Task: estimate the r2SCAN+D3(BJ) result for monoclinic Nb1 S11 Se1 Ta3 (Pm, #6).
Answer: volume 19 Å³ per atom

Q: What does PBEsol give for tetragonal Cu2 Hf1 S4 Zn1 (I-42m, #121) (ε_biax = +1.6% in the (001) plane)?
A: The volume is 19 Å³ per atom.

Task: estimate the HSE06 result for Rb3NaPu2O9 (P-3m1).
Answer: theoretical Eg 2.8 eV

Q: What does r²SCAN give for tetragonal Ag3 Ca2 Sn4 Zn1 (P-4m2, #115)?
A: The unscreened plasma frequency is 4.41 eV, the √⟨v_F²⟩ is 7.73 ×10⁵ m/s, the product of electrical resistivity ρ and carrier mean free path λ is 20.8 ×10⁻¹⁶ Ω m², the minimum plasma energy ħω_p is 2.24 eV, the maximum plasma energy ħω_p is 5.17 eV and the ρ × λ (best axis) is 15.5 ×10⁻¹⁶ Ω m².

Q: What does r2SCAN+rVV10 with HSE06 band edges give for fluorine on the tellurium site in monoclinic Cd1 Te3 Zn2 (Cc, #9) (4a site (0.13, 0.26, 0.87), most favorable growth conditions for the defect)?
A: The formation energy with the Fermi level at midgap is 1.80 eV.

Task: estimate the r²SCAN result for monoclinic Co2 Ni3 Pd2 (Cm, #8).
Answer: total magnetic moment per atom 1.0 μB/atom

Task: estimate the HSE06 result for rhombohedral As4 Ga3 In4 P3 (R3m, #160) (under 4.5 GPa pressure).
Answer: theoretical min. direct gap 1.066 eV

Q: What does r²SCAN give for monoclinic Ca5 Ni3 (C2/m, #12)?
A: The theoretical density is 2.95 g/cm^3, the signed distance to the hull of all other phases (positive above) is 87 meV per atom, the cohesive energy per atom is 3.06 eV/atom and the N(EF) is 0.55 per eV per atom.

Q: What does r²SCAN give for tetragonal Ge1 Pt1 Sr1 (I4_1md, #109)?
A: The unscreened free-electron (Drude) plasma energy is 2.37 eV, the first (lowest) plasmon energy is 12.93 eV, the plasmonic quality factor −ε1/ε2 at 633 nm is 0.39, the solar absorptance αs (opaque) is 47 %, the T_vis of a 10 nm film is 42 % and the bandwidth of hyperbolic dispersion is 0.00 eV.

Q: What does r2SCAN+rVV10 shifted to the HSE06 gap give for trigonal Cs1 Ge1 I6 La1 (P312, #149)?
A: The direct-transition absorption onset at α = 1 × 10⁴ cm⁻¹ is 3.59 eV, the theoretical absorption threshold measured from the band-gap energy is 0.02 eV, the direct-transition absorption onset at α = 10 × 10⁴ cm⁻¹ is 3.71 eV, the coefficient of direct absorption for 589 nm light is 0.00 per μm and the η_max of an ideal 0.5 μm thick solar cell (direct transitions only) is 0.9 %.

Task: estimate the HSE06 result for SrCaAgTe3 (Cmcm).
Answer: theoretical Eg 0.0 eV

Q: What does HSE06 give for monoclinic Bi2 Ni2 Sr1 (P2_1/m, #11)?
A: The theoretical Eg is 0.0 eV.

Task: estimate the TASK result for hexagonal Co1 Cu1 O2 (P6_3/mmc, #194).
Answer: theoretical TASK band gap indirectness (E_dir − Eg) 0.37 eV

Task: estimate the r²SCAN result for the (100) surface of AlSnF7 (Imma).
Answer: adsorption energy of CO calculated with this run's functional -0.42 eV and bond length of adsorbed CO 1.117 Å

Q: What does r²SCAN give for orthorhombic Ge3 Ru1 V12 (Pmmm, #47)?
A: The V 3d PDOS per atom integrated over occupied states is 4.0, the centre of gravity of the occupied V 3d states with respect to the Fermi energy is -1.65 eV, the Ru 4d PDOS per atom integrated over occupied states is 7.3, the centre of gravity of the occupied Ru 4d states with respect to the Fermi energy is -3.25 eV, the Ge 4s PDOS per atom integrated over occupied states is 1.3 and the centre of gravity of the occupied Ge 4s states with respect to the Fermi energy is -9.75 eV.

Task: estimate the r2SCAN+U result for rhombohedral Ni3 O7 Zn1 (R-3, #148).
Answer: Fröhlich coupling constant α for electrons 0.649, electron polaron binding energy Ep 36 meV and average energy of the polar longitudinal-optic modes 56 meV

Task: estimate the r2SCAN+rVV10 result for monoclinic I1 Nb1 S4 (C2/c, #15).
Answer: 44 component of the elastic stiffness tensor in Voigt notation 8.8 GPa, 55 component of the elastic stiffness tensor in Voigt notation 21.5 GPa, 66 component of the elastic stiffness tensor in Voigt notation 0.6 GPa, 15 component of the elastic stiffness tensor in Voigt notation -0.2 GPa, 25 component of the elastic stiffness tensor in Voigt notation -2.0 GPa and 35 component of the elastic stiffness tensor in Voigt notation -37.9 GPa

Task: estimate the r2SCAN+rVV10 result for a (001)-oriented surface of orthorhombic Ba2 Mg1 Te3 (Pnma, #62) (remark: from the mean of two faces 0.8 eV apart).
Answer: surface semilocal ionization energy 4.84 eV and depth of the conduction band minimum below the vacuum level in semilocal DFT 2.96 eV

Q: What does r²SCAN give for rhombohedral Au1 Pt2 Sc4 Zn1 (R-3m, #166)?
A: The unscreened plasma frequency is 4.48 eV, the √⟨v_F²⟩ is 4.86 ×10⁵ m/s, the product of electrical resistivity ρ and carrier mean free path λ is 12.5 ×10⁻¹⁶ Ω m², the minimum plasma energy ħω_p is 4.11 eV, the maximum plasma energy ħω_p is 4.65 eV and the ρ × λ (best axis) is 11.7 ×10⁻¹⁶ Ω m².

Q: What does r²SCAN give for orthorhombic Ga3 Hf1 Ru4 (Pmmm, #47)?
A: The N(EF) is 0.73 per eV per atom.

Q: What does HSE06 give for a (100)-oriented surface of tetragonal Au1 Bi2 Y1 (P4/nmm, #129) (9.2 Å thick film) (remark: doubtful: it includes the strain energy of another functional's geometry)?
A: The surface formation energy is 0.7 J/m^2.

Q: What does r2SCAN+rVV10 give for triclinic Cs1 P1 S5 V1 (P-1, #2)?
A: The theoretical lowest direct bandgap is 0.49 eV.

Q: What does r²SCAN give for tetragonal Cu2 Hf3 Ti1 (P4mm, #99)?
A: The mean Bader basin volume V_Bader of Hf is 18.3 Å^3, the mean Bader basin volume V_Bader of Ti is 12.6 Å^3 and the mean Bader basin volume V_Bader of Cu is 18.7 Å^3.

Q: What does r²SCAN give for monoclinic O6 Pb1 Sr2 Ti1 (P2_1/c, #14)?
A: The minimum Ti–O interatomic distance is 1.96 Å, the minimum Pb–O interatomic distance is 2.16 Å and the minimum Sr–O interatomic distance is 2.52 Å.

Q: What does HSE06 give for monoclinic chromium niobate (P2/c, #13)?
A: The theoretical Eg is 3.5 eV.
In experiments on CrNbO4 (alloy, P42/mnm), the band gap is 2.39 eV (UV-vis diffuse reflectance).

Task: estimate the r2SCAN+U result for orthorhombic Bi3 Fe1 O6 (Cmc2_1, #36).
Answer: ΘCW -3.4 K

Task: estimate the r²SCAN result for TiMoInC (P63mc).
Answer: B0 163 GPa

Task: estimate the HSEsol result for a (010)-oriented film of Ba3 Cu2 O5 (approximately 8 Å thick, indexed in the ordered unit cell, with Pb on the outermost Ba sites).
Answer: total magnetic moment per atom 0.1 μB/atom

Q: What does r2SCAN+rVV10 give for the Mössbauer signal from 121Sb nuclei in orthorhombic Cs1 Na2 Sb1 (Pmmn, #59)?
A: The isomer shift at Sb nuclei (InSb standard) is 1.00 mm/s, the Sb quadrupole coupling constant is -2.48 mm/s, the Sb-site Vzz is 5.65 ×10²¹ V/m² and the EFG asymmetry parameter η at the Sb site is 0.08.

Task: estimate the r2SCAN with spin–orbit coupling result for monoclinic Cl4 Co1 F2 K2 (C2/m, #12).
Answer: MCA constant 0.21 MJ/m³ and anisotropy energy E_ani 0.26 meV per magnetic atom

Task: estimate the Boltzmann equation in r2SCAN, with Ga's mass set to 27 result for calcite-type gallium borate (temperature: 300, mass of: Ga, mass: 27.0).
Answer: average lattice thermal conductivity at 300 K (BTE, r2SCAN) with the atomic mass of one element changed 28.05 W/(m K), largest principal value of the r2SCAN BTE lattice thermal conductivity tensor at 300 K with the mass of one element artificially altered 28.47 W/(m K), lattice thermal conductivity along the least conductive direction at 300 K (BTE, r2SCAN, one element's atomic mass modified) 27.84 W/(m K), r2SCAN-BTE phonon thermal conductivity anisotropy factor (highest/lowest direction) at 300 K after changing the atomic mass of one element 1.02, isotopically pure average lattice thermal conductivity at 300 K (r2SCAN, BTE, one element's mass changed) 28.56 W/(m K) and mean relative phonon linewidth at 300 K (BTE, r2SCAN, one element's mass changed) 0.78 %

Q: What does r2SCAN+rVV10 with HSE06 band edges give for tantalum on the zinc site in zinc-blende ZnTe?
A: The emission linewidth at 300 K for hole capture by the 0 charge state is 0.26 eV.